Computed values

intermetallic RhCu<sub>2</sub>Al<sub>4</sub> (Cmmm) by PET-OMAD-S (machine-learned potential) → lowest optical phonon frequency at Γ (imaginary shown as negative) 87.27 cm⁻¹, α<sub>V</sub>/3 (300 K) 13.59 ppm/K, mode-averaged Grüneisen parameter at T = 300 K 1.932, molar heat capacity at constant pressure and 300 K 161.70 J/(mol K), S_298.15 190.82 J/(mol K)
half-Heusler HfIrSb by DFT-PBEsol → lowest optical phonon frequency at Γ (imaginary shown as negative) 163.6 cm⁻¹, α<sub>V</sub>/3 (300 K) 6.283 ppm/K, mode-averaged Grüneisen parameter at T = 300 K 1.674, molar heat capacity at constant pressure and 300 K 72.33 J/(mol K), S_298.15 106.89 J/(mol K)
Ga<sub>5</sub>P<sub>3</sub>Sb<sub>2</sub> (I-4m2) by DFT-PBEsol → lowest optical phonon frequency at Γ (imaginary shown as negative) 46.91 cm⁻¹, α<sub>V</sub>/3 (300 K) 5.048 ppm/K, mode-averaged Grüneisen parameter at T = 300 K 0.636, molar heat capacity at constant pressure and 300 K 228.4 J/(mol K), S_298.15 322.8 J/(mol K)
half-Heusler ZrPtSn by DFT-r2SCAN → lowest optical phonon frequency at Γ (imaginary shown as negative) 165.7 cm⁻¹, α<sub>V</sub>/3 (300 K) 6.916 ppm/K, mode-averaged Grüneisen parameter at T = 300 K 1.671, molar heat capacity at constant pressure and 300 K 72.12 J/(mol K), S_298.15 105.27 J/(mol K)
LaAuOS (Cmme) by DFT-r2SCAN → lowest optical phonon frequency at Γ (imaginary shown as negative) 41.83 cm⁻¹, α<sub>V</sub>/3 (300 K) 11.32 ppm/K, mode-averaged Grüneisen parameter at T = 300 K 1.466, molar heat capacity at constant pressure and 300 K 91.52 J/(mol K), S_298.15 132.16 J/(mol K)
AuSbO<sub>4</sub> (C2/c) by DFT-PBEsol → lowest optical phonon frequency at Γ (imaginary shown as negative) 88.29 cm⁻¹, ε<sub>∞</sub> (isotropic average) 4.743, mode-averaged Grüneisen parameter at T = 300 K 0.332, molar heat capacity at constant pressure and 300 K 112.32 J/(mol K), S_298.15 124.74 J/(mol K), orientationally averaged refractive index in the long-wavelength limit 2.178
intermetallic RuGa<sub>2</sub> (I4/mmm) by DFT-PBEsol → lowest optical phonon frequency at Γ (imaginary shown as negative) 179.1 cm⁻¹, α<sub>V</sub>/3 (300 K) 10.33 ppm/K, linear thermal expansion coefficient perpendicular to the c axis at 300 K 9.217 ppm/K, CTE ∥ c at 300 K 12.57 ppm/K, mode-averaged Grüneisen parameter at T = 300 K 1.998, molar heat capacity at constant pressure and 300 K 71.49 J/(mol K) [lab value: RuGa2 (Fddd): heat capacity = 72.15 J/(mol K) (polycrystal, 300 K, laser flash)]
GaAl<sub>5</sub>N<sub>5</sub>Sb (R3) by DFT-r2SCAN → lowest optical phonon frequency at Γ (imaginary shown as negative) 116.0 cm⁻¹, α<sub>V</sub>/3 (300 K) 4.387 ppm/K, mode-averaged Grüneisen parameter at T = 300 K 0.838, molar heat capacity at constant pressure and 300 K 215.8 J/(mol K), S_298.15 189.0 J/(mol K)
Sr<sub>3</sub>SSe<sub>2</sub> (P-3m1) by DFT-r2SCAN → lowest optical phonon frequency at Γ (imaginary shown as negative) 79.78 cm⁻¹, α<sub>V</sub>/3 (300 K) 13.56 ppm/K, linear thermal expansion coefficient perpendicular to the c axis at 300 K 13.59 ppm/K, CTE ∥ c at 300 K 13.52 ppm/K, mode-averaged Grüneisen parameter at T = 300 K 1.431, molar heat capacity at constant pressure and 300 K 146.88 J/(mol K)
SrRh2P2 (I4/mmm) by PET-OMAD-S (machine-learned potential) → lowest optical phonon frequency at Γ (imaginary shown as negative) 93.44 cm⁻¹, α<sub>V</sub>/3 (300 K) 10.50 ppm/K, mode-averaged Grüneisen parameter at T = 300 K 1.097, molar heat capacity at constant pressure and 300 K 115.50 J/(mol K), S_298.15 157.60 J/(mol K)
Cu<sub>3</sub>VS<sub>2</sub>Te<sub>2</sub> (Cmm2) by DFT-PBEsol → lowest optical phonon frequency at Γ (imaginary shown as negative) 63.91 cm⁻¹, α<sub>V</sub>/3 (300 K) 10.62 ppm/K, mode-averaged Grüneisen parameter at T = 300 K 0.773, molar heat capacity at constant pressure and 300 K 184.08 J/(mol K), S_298.15 259.04 J/(mol K)
HgCu<sub>2</sub>SiS<sub>2</sub>Se<sub>2</sub> (Fmm2) by DFT-r2SCAN → lowest optical phonon frequency at Γ (imaginary shown as negative) 31.77 cm⁻¹, α<sub>V</sub>/3 (300 K) 10.02 ppm/K, mode-averaged Grüneisen parameter at T = 300 K 1.175, molar heat capacity at constant pressure and 300 K 184.48 J/(mol K), S_298.15 282.56 J/(mol K)